{"formula": "CdZnSeS", "sg": "Pmm2, #25", "xc": "HSE06", "computed minimum vertical gap between the valence and conduction bands [eV]": 1.98, "density [g cm⁻³]": 4.95, "energy relative to the most stable decomposition products [meV atom⁻¹]": 44, "observed": "Cd0.5Zn0.5S0.5Se0.5 (wurtzite, P63mc): band gap = 2.45 eV (film, 300 K, optical transmission)"}
{"formula": "half-Heusler HfCoSb", "sg": "F-43m", "xc": "HSE06", "computed minimum vertical gap between the valence and conduction bands [eV]": 2.53}
{"formula": "SiAs2S5", "sg": "C2, #5", "xc": "HSE06", "computed minimum vertical gap between the valence and conduction bands [eV]": 3.55}
{"formula": "NaPF6", "sg": "R-3, #148", "xc": "HSE06", "computed minimum vertical gap between the valence and conduction bands [eV]": 9.85, "density [g cm⁻³]": 2.44, "energy relative to the most stable decomposition products [meV atom⁻¹]": -129, "observed": "NaPF6 (cubic, Fm-3m): density = 2.505 g/cm³"}